Calculated properties

AgCuSr<sub>3</sub> in C2/m, #12 by DFT (r2SCAN) => bare Drude plasma energy 2.69 eV, smallest principal Drude plasma energy ħω_p 2.21 eV, lowest-energy plasmon 8.10 eV, −Re(ε)/Im(ε) at a wavelength of 633 nm 0.98, total solar absorptance of an opaque surface 33 %, luminous transmittance T<sub>lum</sub> for a 10 nm thin film 52 %
PtY<sub>3</sub>O in Cmcm, #63 by DFT (r2SCAN) => bare Drude plasma energy 2.48 eV, smallest principal Drude plasma energy ħω_p 1.44 eV, lowest-energy plasmon 12.72 eV, −Re(ε)/Im(ε) at a wavelength of 633 nm 0.13, total solar absorptance of an opaque surface 49 %, luminous transmittance T<sub>lum</sub> for a 10 nm thin film 39 %
Ga<sub>3</sub>Zn<sub>4</sub>AuSr<sub>2</sub> in P-4m2, #115 by DFT (r2SCAN) => bare Drude plasma energy 5.22 eV, smallest principal Drude plasma energy ħω_p 4.28 eV, lowest-energy plasmon 11.78 eV, −Re(ε)/Im(ε) at a wavelength of 633 nm 0.34, total solar absorptance of an opaque surface 33 %, luminous transmittance T<sub>lum</sub> for a 10 nm thin film 24 %
Zn<sub>4</sub>YCa in Immm, #71 by DFT (r2SCAN) => bare Drude plasma energy 4.74 eV, smallest principal Drude plasma energy ħω_p 4.30 eV, lowest-energy plasmon 12.44 eV, −Re(ε)/Im(ε) at a wavelength of 633 nm 1.2, total solar absorptance of an opaque surface 29 %, luminous transmittance T<sub>lum</sub> for a 10 nm thin film 43 %
PtTe<sub>2</sub> in Pnma, #62 by r²SCAN+rVV10 => bare Drude plasma energy 3.42 eV, smallest principal Drude plasma energy ħω_p 3.13 eV, lowest-energy plasmon 18.42 eV, −Re(ε)/Im(ε) at a wavelength of 633 nm 0.06, total solar absorptance of an opaque surface 40 %, luminous transmittance T<sub>lum</sub> for a 10 nm thin film 19 % [experimental value: PtTe2 (P-3m1): plasma energy 3.43 eV (in the basal plane, 10 K, Drude-Lorentz fit to infrared conductivity)]
Ag<sub>5</sub>ScLa<sub>6</sub> in Cmmm, #65 by DFT (r2SCAN) => bare Drude plasma energy 2.45 eV, smallest principal Drude plasma energy ħω_p 2.37 eV, lowest-energy plasmon 10.78 eV, −Re(ε)/Im(ε) at a wavelength of 633 nm 0.37, total solar absorptance of an opaque surface 39 %, luminous transmittance T<sub>lum</sub> for a 10 nm thin film 33 %
Y5Pt6 in Cmmm by DFT (r2SCAN) => bare Drude plasma energy 3.72 eV, smallest principal Drude plasma energy ħω_p 3.01 eV, lowest-energy plasmon 10.88 eV, total solar absorptance of an opaque surface 46 %, luminous transmittance T<sub>lum</sub> for a 10 nm thin film 25 %, width of the hyperbolic region 0.00 eV
La10Si8N3 in P-62m by DFT (r2SCAN) => bare Drude plasma energy 1.60 eV, smallest principal Drude plasma energy ħω_p 1.39 eV, lowest-energy plasmon 12.59 eV, total solar absorptance of an opaque surface 57 %, luminous transmittance T<sub>lum</sub> for a 10 nm thin film 34 %, width of the hyperbolic region 0.00 eV
Sn<sub>4</sub>PdRh<sub>2</sub> in R-3m, #166 by DFT (r2SCAN) => bare Drude plasma energy 5.76 eV, smallest principal Drude plasma energy ħω_p 3.92 eV, lowest-energy plasmon 14.80 eV, −Re(ε)/Im(ε) at a wavelength of 633 nm 0.04, total solar absorptance of an opaque surface 39 %, luminous transmittance T<sub>lum</sub> for a 10 nm thin film 30 %
AgRh<sub>5</sub>Ca<sub>2</sub>B<sub>2</sub> in P4/mbm, #127 by DFT (r2SCAN) => bare Drude plasma energy 4.34 eV, smallest principal Drude plasma energy ħω_p 2.92 eV, lowest-energy plasmon 6.16 eV, total solar absorptance of an opaque surface 42 %, luminous transmittance T<sub>lum</sub> for a 10 nm thin film 26 %, width of the hyperbolic region 0.00 eV
SnAu<sub>2</sub>Ca in P6<sub>3</sub>/mmc, #194 by DFT (r2SCAN) => bare Drude plasma energy 5.23 eV, smallest principal Drude plasma energy ħω_p 4.20 eV, lowest-energy plasmon 11.60 eV, −Re(ε)/Im(ε) at a wavelength of 633 nm 1.1, total solar absorptance of an opaque surface 31 %, luminous transmittance T<sub>lum</sub> for a 10 nm thin film 43 %
Bi<sub>3</sub>Sn<sub>3</sub>La<sub>2</sub> in Pmmm, #47 by r²SCAN+rVV10 => bare Drude plasma energy 6.23 eV, smallest principal Drude plasma energy ħω_p 5.99 eV, lowest-energy plasmon 13.42 eV, −Re(ε)/Im(ε) at a wavelength of 633 nm 0.46, total solar absorptance of an opaque surface 27 %, luminous transmittance T<sub>lum</sub> for a 10 nm thin film 20 %
TaMoPt2 in I4/mmm by DFT (r2SCAN) => bare Drude plasma energy 5.22 eV, lowest-energy plasmon 13.93 eV, total solar absorptance of an opaque surface 37 %, luminous transmittance T<sub>lum</sub> for a 10 nm thin film 13 %, width of the hyperbolic region 0.00 eV, average interband ε₂ between 800 and 2500 nm 40
NiTlO<sub>3</sub> in Pnma, #62 by r²SCAN+U => bare Drude plasma energy 2.18 eV, total solar absorptance of an opaque surface 69 %, luminous transmittance T<sub>lum</sub> for a 10 nm thin film 62 %, average interband ε₂ between 800 and 2500 nm 9.0
BaMg2GaSi in I4mm by DFT (r2SCAN) => bare Drude plasma energy 3.66 eV, smallest principal Drude plasma energy ħω_p 2.84 eV, lowest-energy plasmon 11.67 eV, total solar absorptance of an opaque surface 50 %, luminous transmittance T<sub>lum</sub> for a 10 nm thin film 30 %, width of the hyperbolic region 0.16 eV
In<sub>3</sub>GeO<sub>6</sub> in Cmc2<sub>1</sub>, #36 by DFT (r2SCAN) => bare Drude plasma energy 3.08 eV, smallest principal Drude plasma energy ħω_p 2.79 eV, lowest-energy plasmon 1.84 eV, interband absorption edge 4.77 eV, transparency bandwidth above the plasmon resonance 2.93 eV, total solar absorptance of an opaque surface 62 %
InPd<sub>2</sub>Ti<sub>2</sub> in P4<sub>2</sub>/mnm, #136 by DFT (r2SCAN) => bare Drude plasma energy 2.88 eV, smallest principal Drude plasma energy ħω_p 2.13 eV, lowest-energy plasmon 11.27 eV, −Re(ε)/Im(ε) at a wavelength of 633 nm 0.15, total solar absorptance of an opaque surface 40 %, luminous transmittance T<sub>lum</sub> for a 10 nm thin film 20 %
NiMn<sub>2</sub>N in P6<sub>3</sub>/mmc, #194 by DFT (r2SCAN) => bare Drude plasma energy 3.21 eV, lowest-energy plasmon 10.62 eV, −Re(ε)/Im(ε) at a wavelength of 633 nm 0.11, total solar absorptance of an opaque surface 42 %, luminous transmittance T<sub>lum</sub> for a 10 nm thin film 25 %, average interband ε₂ between 800 and 2500 nm 41
Rh<sub>6</sub>NiFe in P4/mmm, #123 by DFT (r2SCAN) => bare Drude plasma energy 6.31 eV, smallest principal Drude plasma energy ħω_p 6.14 eV, lowest-energy plasmon 8.84 eV, −Re(ε)/Im(ε) at a wavelength of 633 nm 0.71, total solar absorptance of an opaque surface 22 %, luminous transmittance T<sub>lum</sub> for a 10 nm thin film 11 %
Ta<sub>3</sub>HfN<sub>6</sub> in P2<sub>1</sub>/m, #11 by DFT (r2SCAN) => bare Drude plasma energy 1.92 eV, smallest principal Drude plasma energy ħω_p 1.33 eV, lowest-energy plasmon 16.20 eV, total solar absorptance of an opaque surface 67 %, luminous transmittance T<sub>lum</sub> for a 10 nm thin film 54 %, width of the hyperbolic region 0.00 eV
In<sub>5</sub>Ag<sub>2</sub>Sr in Immm, #71 by DFT (r2SCAN) => bare Drude plasma energy 5.03 eV, smallest principal Drude plasma energy ħω_p 4.41 eV, lowest-energy plasmon 10.67 eV, −Re(ε)/Im(ε) at a wavelength of 633 nm 0.86, total solar absorptance of an opaque surface 27 %, luminous transmittance T<sub>lum</sub> for a 10 nm thin film 19 %
La2Cu4SnGe3 in P-4m2 by DFT (r2SCAN) => bare Drude plasma energy 4.46 eV, smallest principal Drude plasma energy ħω_p 3.50 eV, lowest-energy plasmon 14.25 eV, total solar absorptance of an opaque surface 43 %, luminous transmittance T<sub>lum</sub> for a 10 nm thin film 25 %, width of the hyperbolic region 0.00 eV
In<sub>4</sub>Au<sub>2</sub>Pd<sub>3</sub> in C2/m, #12 by DFT (r2SCAN) => bare Drude plasma energy 5.85 eV, smallest principal Drude plasma energy ħω_p 4.94 eV, lowest-energy plasmon 11.70 eV, −Re(ε)/Im(ε) at a wavelength of 633 nm 0.79, total solar absorptance of an opaque surface 30 %, luminous transmittance T<sub>lum</sub> for a 10 nm thin film 30 %
PdMg<sub>3</sub>Y<sub>3</sub>Ge<sub>2</sub> in P-62m, #189 by DFT (r2SCAN) => bare Drude plasma energy 2.40 eV, smallest principal Drude plasma energy ħω_p 1.68 eV, lowest-energy plasmon 14.08 eV, total solar absorptance of an opaque surface 49 %, luminous transmittance T<sub>lum</sub> for a 10 nm thin film 24 %, width of the hyperbolic region 0.00 eV
Hf<sub>3</sub>O in R-3c, #167 by DFT (r2SCAN) => bare Drude plasma energy 2.22 eV, smallest principal Drude plasma energy ħω_p 1.85 eV, total solar absorptance of an opaque surface 47 %, luminous transmittance T<sub>lum</sub> for a 10 nm thin film 28 %, average interband ε₂ between 800 and 2500 nm 30
ScPt7P2 in I4/mmm by DFT (r2SCAN) => bare Drude plasma energy 4.41 eV, smallest principal Drude plasma energy ħω_p 4.28 eV, lowest-energy plasmon 16.60 eV, total solar absorptance of an opaque surface 44 %, luminous transmittance T<sub>lum</sub> for a 10 nm thin film 19 %, width of the hyperbolic region 0.00 eV
GaZr<sub>4</sub>C<sub>2</sub> in Cmcm, #63 by DFT (r2SCAN) => bare Drude plasma energy 3.38 eV, smallest principal Drude plasma energy ħω_p 2.46 eV, lowest-energy plasmon 18.02 eV, total solar absorptance of an opaque surface 52 %, luminous transmittance T<sub>lum</sub> for a 10 nm thin film 31 %, width of the hyperbolic region 0.00 eV
PtScSr in P4/nmm, #129 by DFT (r2SCAN) => bare Drude plasma energy 2.88 eV, smallest principal Drude plasma energy ħω_p 1.71 eV, lowest-energy plasmon 10.23 eV, −Re(ε)/Im(ε) at a wavelength of 633 nm 0.41, total solar absorptance of an opaque surface 49 %, luminous transmittance T<sub>lum</sub> for a 10 nm thin film 44 %
Al<sub>3</sub>NiHf<sub>3</sub>Ge<sub>2</sub> in P-62m, #189 by DFT (r2SCAN) => bare Drude plasma energy 2.87 eV, smallest principal Drude plasma energy ħω_p 1.91 eV, lowest-energy plasmon 18.20 eV, total solar absorptance of an opaque surface 46 %, luminous transmittance T<sub>lum</sub> for a 10 nm thin film 21 %, width of the hyperbolic region 0.00 eV
Ga<sub>2</sub>Rh<sub>7</sub>Ca<sub>3</sub> in R-3m, #166 by DFT (r2SCAN) => bare Drude plasma energy 2.71 eV, smallest principal Drude plasma energy ħω_p 1.90 eV, lowest-energy plasmon 10.35 eV, −Re(ε)/Im(ε) at a wavelength of 633 nm 0.62, total solar absorptance of an opaque surface 33 %, luminous transmittance T<sub>lum</sub> for a 10 nm thin film 21 %
InGa2Sn4 in Cmmm by DFT (r2SCAN) => bare Drude plasma energy 7.70 eV, smallest principal Drude plasma energy ħω_p 6.68 eV, lowest-energy plasmon 13.15 eV, −Re(ε)/Im(ε) at a wavelength of 633 nm 1.4, total solar absorptance of an opaque surface 15 %, luminous transmittance T<sub>lum</sub> for a 10 nm thin film 12 %
Au<sub>2</sub>CuPd<sub>3</sub> in Cmmm, #65 by DFT (r2SCAN) => bare Drude plasma energy 6.08 eV, smallest principal Drude plasma energy ħω_p 5.71 eV, −Re(ε)/Im(ε) at a wavelength of 633 nm 0.56, total solar absorptance of an opaque surface 33 %, luminous transmittance T<sub>lum</sub> for a 10 nm thin film 29 %, width of the hyperbolic region 0.00 eV